compound  space group  case  functional  remark  result  measured
aluminium nitride  -  (10-10) facet, 8.1 Å thin film  vdW-DF-cx  doubtful: it includes the strain energy of another functional's geometry  surface energy 2.7 J/m2  -
InW3  Fm-3m  -  rSCAN  doubtful: it includes the strain energy of another functional's geometry  formation energy 0.6 eV/atom  -
SrBaPI  R-3m  -  DD-RSH-CAM with spin-orbit coupling  -  computed band gap 2.7 eV  -
layered RhLiO₂  R-3m  -  PBEsol  -  elastic constant C33 162.4 GPa; elastic constant C44 34.56 GPa; Poisson's ratio (Hill average) 0.328; longitudinal speed of sound in a polycrystal 5.596 km/s; transverse speed of sound in a polycrystal 2.830 km/s; elastic Debye temperature 449.1 K  -
zinc molybdenum oxide  P-43m  -  r²SCAN+D4  -  density 4.82 g/cm³; energy above competing phases 73 meV/atom  ZnMoO4 (P-1): density 4.34 g/cm³
bismuth orthoborate  R3  -  HSE06  -  formation energy -1.8 eV/atom  -
lanthanum sulfobromide  P2₁/c  -  r²SCAN+D4  -  net magnetic moment 0.0 μB/atom  -
ScTlO₂  Pmmn  -  r2SCAN  -  electronic permittivity 9.29; lowest optical vibration -38 cm⁻¹; highest vibration at Γ, with the longitudinal shift 607 cm⁻¹; largest principal refractive index 3.88; largest principal Born charge of Sc 4.25 e  -
lithium aluminum disulfide  P4₁2₁2  -  HSE06  -  net magnetic moment 0.0 μB/atom  -
TlLa  Pm-3m  lattice parameters set to CaTl values  r2SCAN  -  density of states within about 0.2 eV of the Fermi level 0.811 states/eV per atom; mean Fermi velocity 2.816 10⁵ m/s  -
MgCsPo₃  Cmcm  -  r²SCAN+rVV10  -  net magnetic moment 0.0 μB/atom  -
fluorite-type CoSi2  Fm-3m  -  PBE  -  density of states within about 0.2 eV of the Fermi level 0.350 states/eV per atom; mean Fermi velocity 7.410 10⁵ m/s  -
WAl₆O₁₂  R-3  -  WC  doubtful: it includes the strain energy of another functional's geometry  formation energy -2.8 eV/atom  -
Co₃Li₂NaO₆  C2/m  -  PBEsol  doubtful  hole mass (harmonic mean over directions) 4.631 m_e  -
BiMnOsO6  P312  -  r²SCAN+U  -  net magnetic moment 0.0 μB/atom  -
HgRb₂Cl₂F₂  I4/mmm  -  r2SCAN  -  density 4.56 g/cm³; energy above competing phases -43 meV/atom; cohesive energy 2.96 eV/atom  -
Be2PN3  Imm2  -  PBE  -  shear modulus 182 GPa; Young's modulus 428 GPa  -
YEuLi₂O₄  P2₁  -  r2SCAN  -  computed band gap 0.5 eV  -
ordered Nb₀.₅Ta₀.₅N  P-3m1  -  PBEsol  -  lowest optical phonon at the zone centre (negative if imaginary) 180.0 cm⁻¹; resistivity from phonons at 300 K (in the basal plane) 15.69 μΩ cm; resistivity from phonons at 300 K (along c) 20.12 μΩ cm; electron-phonon coupling constant λ 0.315; electrons' mean free path at 300 K 10.80 nm  -
As₂O₃Te₂Cl₈  P-43m  -  r²SCAN+D4  -  density 2.73 g/cm³  -
Na₂B₂O₅H₂  C2  -  r²SCAN, on the structure from r²SCAN  -  electronic permittivity in r2SCAN 2.33  -
Cd₃Pd  Pm-3m  ε_[001] = +3%, uniaxial  PW91  -  density of states within about 0.2 eV of the Fermi level 0.317 states/eV per atom; mean Fermi velocity 11.52 10⁵ m/s; energy relative to the unstrained cell 1.718 meV/atom; uniaxial stress, positive in tension 1.022 GPa  -
Al₃AsSb₂  P3m1  -  PBEsol  -  formation energy -0.2 eV/atom  -
rock-salt lithium hydride  -  -  r²SCAN+D3(BJ)  -  volume 8 Å³/atom  volume 8.45 Å³/atom (diffraction)